Calculations on SrScSb [I4/mmm] with r2SCAN+rVV10 yield a rigidity modulus of 30.4 GPa, an E of 75.4 GPa, a Poisson coefficient of 0.24, a density of 4.69 g cm⁻³, a bulk modulus of 48.4 GPa and a universal elastic anisotropy (AU) of 0.28.
With DFT-HSE06, we obtain for a neutral Y vacancy defect (6-fold site) in Y4TeSe2 [R-3m] (28-atom cell, from the pure elements) (remark: doubtful: it includes the strain energy of another functional's geometry) an energy of formation of 0.92 eV.
With DFT-r2SCAN, we obtain for Ni5Zn4Al [P4/mmm] a worst-axis ρ0λ of 12.8 ×10⁻¹⁶ Ω m².
Calculations on Fe4Rh3(10-17) surface [R-3m] with DFT-r2SCAN yield a vacuum work function of 4.65 eV.
With r2SCAN and r2SCAN+rVV10, we obtain for Ba2ScInS5 [Cmc21] (remark: signs depend on the cell's orientation) an electronic EO coefficient r13^el of 1.12 pm/V, an electronic EO coefficient r51^el of 1.21 pm/V, an electronic EO coefficient r42^el of -0.27 pm/V, an electronic EO coefficient r23^el of -0.26 pm/V and an electronic EO coefficient r33^el of -0.41 pm/V.
With DFT-r2SCAN, we obtain for HfZr3In2C2 [P3m1] an ε1 at 633 nm of 5.1 and an ε2 at 633 nm of 18.
With DD-RSH-CAM, we obtain for interstitial Cr in cubic Sc2O3 [Ia-3] (remark: further charges may be stable) a charge-state transition level (1+/0) referenced to the VBM of 6.53 eV and a charge-state transition level (1+/0) under the CBM of 0.76 eV.
Calculations on Co2PdSn4 [R-3m] with MACE-MPA-0 (machine-learned potential) yield a lowest Γ-point phonon frequency excluding acoustic modes (imaginary reported as negative) of 80.34 cm^-1.
With SOGGA, we obtain for ZrTaSnSe6 [P3m1] a density of electronic states g(E) within roughly 0.2 eV on either side of the Fermi level of 0.303 states/eV per atom.
With DFT-r2SCAN, we obtain for TaIrGe [F-43m] a frequency ω of the strongest infrared-active mode of 208 cm^-1, an infrared intensity IIR of the strongest IR-active phonon of 766 km/mol, a total infrared absorption intensity of 971 km/mol and a wavenumber of the highest-lying longitudinal polar phonon of 246 cm^-1.
With r2SCAN+rVV10, we obtain for Ba8AuP5 [I-4] a bulk modulus B0 of 35 GPa.
Calculations on K3SbCl7 [Cm] with DFT-HSE06 yield a calculated Eg of 0.87 eV.
Calculations on YAcWO6 [P312] with DFT-r2SCAN yield a me* (DOS) of 2.7 m0, a conduction band effective density of states Nc at 300 K of 1.1e+20 cm^-3, a gap to the next-higher conduction band of 0.25 eV, a hole effective mass of 1.5 m0, a DOS effective mass m*_DOS (holes) of 1.4 m0 and a valence band effective density of states Nv at 300 K of 4.2e+19 cm^-3.
Calculations on Y2CuGa2Ge [P-6m2] with DFT-r2SCAN yield a Ga 4p electron count per atom (filled states) of 2.4, a mean energy of the filled gallium 4p states measured from the Fermi level of -2.92 eV, a Ge 4s electron count per atom (filled states) of 1.4, a mean energy of the filled germanium 4s states measured from the Fermi level of -8.85 eV, a Ge 4p electron count per atom (filled states) of 3.4 and a mean energy of the filled germanium 4p states measured from the Fermi level of -2.53 eV.
Calculations on LiH(100) (Fm-3m) on SrGeTeO6(11-20) (P312) with r2SCAN+rVV10 with HSE06 band edges yield a valence band offset of LiH with respect to SrGeTeO6 of 3.40 eV and a conduction band offset of LiH with respect to SrGeTeO6 of 2.12 eV.
With DFT-HSE06, we obtain for an interstitial Cu atom in zincite (ZnO) a zero-phonon line energy E_ZPL for capture of an electron by the defect with charge +2 of 1.84 eV, an average phonon energy for electron capture in charge state +2 of 55 meV, a classical energy barrier to non-radiative electron capture by the defect in charge state +2 of 0.10 eV and a full width at half maximum of the emission band at 300 K for electron capture at charge +2 of 0.67 eV.
Calculations on P63/mmc AlTi4N3(0001) on Pnma GdGaO3(110) with r2SCAN+rVV10 yield a minimum distance across the interface d_min of 2.01 Å and an interfacial dipole energy of 0.741 eV.
With DFT-r2SCAN, we obtain for Fe5Sn2B(211) surface [I4/mcm] a vacuum work function of 4.21 eV.
Calculations on BaAg2F4 [Pnma] (temperature: 300, grain: 20) with Boltzmann equation in r2SCAN yield a mean phonon Γ/ω at 300 K (r2SCAN BTE) of 12.31 %.
Calculations on GeV2O4F2 [Pnma] with r2SCAN+U yield an average Ge Bader charge of 2.50 e, an average V Bader charge of 2.05 e, an average O Bader charge of -1.27 e and an average F Bader charge of -0.75 e.
Measurements on Rb(H2SeO3)(HSeO3) (P212121) find an optical gap of 4.84 eV (single crystal, 293 K, optical absorption edge). With G0W0@r2SCAN, we obtain for Rb(H2SeO3)(HSeO3) [P212121] (on the r2SCAN structure) a calculated smallest valence-to-conduction band separation at the same k-point of 7.24 eV.
Calculations on Li2AgMnBr6 [P1] with DFT-HSE06 yield a calculated spin-resolved band gap (one channel) of 4.62 eV.
With DFT-r2SCAN, we obtain for ZrNb2Ge [Cmcm] an elastic constant C11 of 203 GPa, an elastic constant C12 of 80.6 GPa, an elastic constant C13 of 166 GPa, an elastic constant C22 of 304 GPa, an elastic constant C23 of 99.2 GPa and an elastic constant C33 of 219 GPa.
Calculations on Au5Si2Bi2 [P-1] with DFT-r2SCAN yield a formation energy of 0.08 eV atom⁻¹.
With DFT-HSE06, we obtain for an interstitial H atom in Zn2SnSiAs4 [I-4] a charge-state transition level (1+/1−) referenced to the VBM of 0.90 eV and a charge-state transition level (1+/1−) under the CBM of 0.47 eV.
Calculations on Sr2ZnGa7 [P-4m2] with DFT-r2SCAN yield a small-sphere absorption in water over the 400–700 nm range of 10 μm²/μm³ and a small-sphere absorption in water over the 700–1350 nm range of 5.5 μm²/μm³.
With DFT-r2SCAN, we obtain for Li2B2Se5 [C2/c] a rate of change of the band gap with pressure of -9.4 meV/GPa, a calculated band-gap deformation potential dE_g/d ln V of 0.43 eV, a calculated V(∂Eg^dir/∂V) of 0.49 eV and a bulk modulus of 45.1 GPa.
Calculations on a Pt vacancy defect in KPt2S3 [R-3m] (site 9e at 0.5 0 0) with r2SCAN with HSE06 band edges (remark: further charges may be stable) yield a charge-state transition level (2+/1+) referenced to the VBM of 0.37 eV, a charge-state transition level (2+/1+) under the CBM of 1.74 eV, a charge-state transition level (1+/0) referenced to the VBM of 0.58 eV and a charge-state transition level (1+/0) under the CBM of 1.53 eV.
When Na3InP2 (P21/c) is measured, the band gap is 1.37 eV (powder, UV-Vis reflectance). Calculations on Na3InP2 [P21/c] with DFT-r2SCAN yield a calculated smallest valence-to-conduction band separation at the same k-point of 1.19 eV.
With DFT-PBEsol, we obtain for Cd substituting for Ag in BaAgTeF [P4/nmm] (25% Cd) (remark: doubtful) a maximum site-projected spin moment of 0.113 Bohr magnetons.
With DFT-r2SCAN, we obtain for Fe3Co [Cmme] a spectral extent of optical hyperbolicity of 0.00 eV and an average interband contribution to Im(ε) in the 800–2500 nm range of 26.
With r2SCAN+rVV10, we obtain for Na2CaOsCl8 [P2/m] a distance to the convex hull of 62 meV/atom, a cohesive energy per atom of 3.61 eV atom⁻¹, a density of 3.11 g cm⁻³ and an E_form (SOC) of -1.650 eV atom⁻¹.